Simulation summary

Q: What does r2SCAN+rVV10 with HSE06 band edges give for I4/mmm Ba2HfS4(110) on P-3m1 Ag2BaS2(10-11)?
A: The E_v(Ba2HfS4) - E_v(Ag2BaS2) is -0.62 eV and the E_c(Ba2HfS4) - E_c(Ag2BaS2) is -0.98 eV.

Task: estimate the r2SCAN result for SnAl4S7 (No. 7).
Answer: conduction-band effective mass 0.84 m0

Q: What does r2SCAN+U give for Rh4Cu3SrO12 (No. 204)?
A: The EFG asymmetry parameter η at the Rh site is 0.00, the EFG V_zz (O) is 8.79 ×10²¹ V/m², the EFG asymmetry parameter η at the O site is 0.83, the O NQCC (absolute value) is 5.44 MHz and the highest O NQR frequency is 1.48 MHz.

Task: estimate the r2SCAN + SOC result for Ir2VTi (No. 38).
Answer: Ti orbital moment for magnetization along the b axis 0.007 Bohr magnetons, V orbital moment for magnetization along the b axis 0.024 Bohr magnetons, Ir orbital moment for magnetization along the b axis -0.004 Bohr magnetons, Ti orbital magnetic moment (spin quantization axis along c) 0.000 Bohr magnetons and V orbital magnetic moment (spin quantization axis along c) 0.009 Bohr magnetons

Task: estimate the HSE06 result for AuAgK2Rb2P2 (No. 6).
Answer: calculated band gap E_g 1.71 eV

Task: estimate the r2SCAN result for FeMnV2 (No. 225).
Answer: nearest-neighbour bond length d(V–Fe) 2.58 angstrom and nearest-neighbour bond length d(V–Mn) 2.58 angstrom

Task: estimate the r2SCAN result for Co7Fe (No. 69).
Answer: D(E_F) 0.59 per eV per atom

Task: estimate the PBEsol+DMFT result for a neutral missing cobalt atom (v_Co) (next to 3 Al and 9 Co) in AlCo5 (No. 189) (supercell of 36 atoms).
Answer: maximum long-time d-shell magnetic moment in the paramagnetic phase 0.769 Bohr magnetons and maximum short-time (τ = 0) d-shell moment 1.593 Bohr magnetons

Q: What does r2SCAN + SOC give for CB electrons in Li4As2O7 (No. 2)?
A: The maximum power factor per unit relaxation time (PF/τ) at 300 K is 3.2 ×10¹⁰ W/(m K² s), the maximum power factor per unit relaxation time (PF/τ) at 600 K is 8.9 ×10¹⁰ W/(m K² s) and the maximum power factor per unit relaxation time (PF/τ) at 900 K is 16 ×10¹⁰ W/(m K² s).

Q: What does r2SCAN+rVV10 give for RbGeNbS5 (No. 2)?
A: The convex hull distance ΔE_hull is 17 meV atom⁻¹, the atomisation energy per atom is 4.36 eV atom⁻¹ and the density is 3.42 g/cm3.

Q: What does r2SCAN+U give for Li2Mn2S3O12 (No. 15)?
A: The number of 3d electrons per manganese atom in filled states is 5.2, the occupied Mn 3d band center relative to the valence band maximum is -1.71 eV, the number of 3p electrons per sulfur atom in filled states is 1.2, the occupied S 3p band center relative to the valence band maximum is -7.04 eV, the number of 2p electrons per oxygen atom in filled states is 5.0 and the occupied O 2p band center relative to the valence band maximum is -3.79 eV.

Task: estimate the r2SCAN result for AlCdCuS3 (No. 8).
Answer: maximum Pockels coefficient r_max 2.81 pm/V, largest product of the cubed refractive index and the Pockels coefficient 42.6 pm/V and maximum electro-optic figure of merit n³r/ε (ε along the field) 4.79 pm/V

Task: estimate the HSE06 result for GaNa2I3 (No. 15).
Answer: ΔH_f -1.11 eV atom⁻¹

Q: What does r2SCAN+rVV10 give for UCuFrTe3 (No. 63)?
A: The electron density-of-states effective mass is 3.6 m0, the effective density of states in the conduction band at 300 K is 1.7e+20 cm⁻³, the spacing of the two lowest conduction bands in the spin channel of the CBM is 0.12 eV, the hole effective mass is 3.2 m0, the valence band DOS mass is 5.0 m0 and the effective density of states at the valence band edge at 300 K is 2.8e+20 cm⁻³.

Q: What does r2SCAN+rVV10 give for KPb14RuO16 (P4mm)?
A: The atomic volume is 19.8 Å³ per atom.

Q: What does r2SCAN give for InAu4Mg2La (No. 166)?
A: The D(E_F) is 0.44 per eV per atom.

Q: What does WC give for RuTa2 (No. 139)?
A: The average DOS within approximately ±0.2 eV of the Fermi level is 0.868 states/eV per atom and the average Fermi velocity is 3.950 10⁵ m/s.

Q: What does r2SCAN give for Cu2PtBa (No. 160)?
A: The number of 5p electrons per barium atom in filled states is 6.0, the Ba 5p-band center vs. E_F (occupied states) is -13.94 eV, the number of 5d electrons per platinum atom in filled states is 9.4, the Pt 5d-band center vs. E_F (occupied states) is -3.12 eV, the number of 3d electrons per copper atom in filled states is 9.8 and the Cu 3d-band center vs. E_F (occupied states) is -2.77 eV.

Q: What does r2SCAN give for BaSrCuGe3 (Fmmm)?
A: The ρ × λ (worst axis) is 185 ×10⁻¹⁶ Ω m².

Task: estimate the r2SCAN+U result for NiZnLa2O6 (No. 148).
Answer: electronic contribution to the dielectric constant 8.06, vibrational part of the static dielectric constant 18.1, refractive index n 2.84, birefringence δ 0.030, R (below E_g) 0.230 and clamped-ion polarisability 19.3 Å³ per formula unit

Q: What does r2SCAN give for IrSc3O (No. 221)?
A: The D(E_F) is 1.01 per eV per atom.

Q: What does HSEsol give for CuLi4Cl5 (No. 160)?
A: The calculated largest energy gap near the Fermi level is 3.575 eV and the calculated HOMO-LUMO gap is 3.575 eV.

Q: What does r2SCAN give for Mo6WNb (No. 123)?
A: The imaginary part of the dielectric constant due to interband transitions at 0.5 eV is 63, the imaginary part of the dielectric constant due to interband transitions at 0.75 eV is 30, the imaginary part of the dielectric constant due to interband transitions at 1 eV is 28, the imaginary part of the dielectric constant due to interband transitions at 1.25 eV is 29, the imaginary part of the dielectric constant due to interband transitions at 1.5 eV is 34 and the imaginary part of the dielectric constant due to interband transitions at 2 eV is 27.

Task: estimate the rVV10 result for C20F18N4 (No. 2).
Answer: ΔH_f -0.80 eV atom⁻¹

Q: What does r2SCAN give for Ga2Cu2ZrHf (No. 187)?
A: The calculated band gap E_g is 0.00 eV.

Task: estimate the r2SCAN result for a Ni5Pr(10-11) slab (No. 191) (outermost layer a half layer of Ni, subsurface Ni and PrNi2).
Answer: outward relaxation of surface Ni atoms relative to the slab center -0.15 angstrom

Task: estimate the r2SCAN result for Sn4IrRuMg2 (No. 38).
Answer: atomic volume 20.4 Å³ per atom

Task: estimate the r2SCAN+rVV10 result for Sn2Pb2Rb (No. 139) (remark: with spin-orbit coupling).
Answer: decomposition energy ΔE_d (compound minus competing phases) 48 meV atom⁻¹

Task: estimate the r2SCAN+U result for CrSn2F11 (Iba2).
Answer: magnitude of m_s(Cr) with SOC 2.41 Bohr magnetons and net spin moment with SOC 3.00 μB per formula unit

Task: estimate the r2SCAN result for Sc2HfZn5 (I4/mmm).
Answer: local magnetic moment on Sc 0.17 Bohr magnetons

Task: estimate the r2SCAN+rVV10 result for Sn2HgMgP4 (No. 82).
Answer: bulk modulus B 67 GPa

Q: What does HSE06 give for Zn3P2S8 (No. 118)?
A: The calculated direct band gap is 3.56 eV, the density is 3.00 g/cm3 and the decomposition energy ΔE_d (compound minus competing phases) is 5 meV atom⁻¹.
As measured, it has a band gap of 3.12 eV (optical).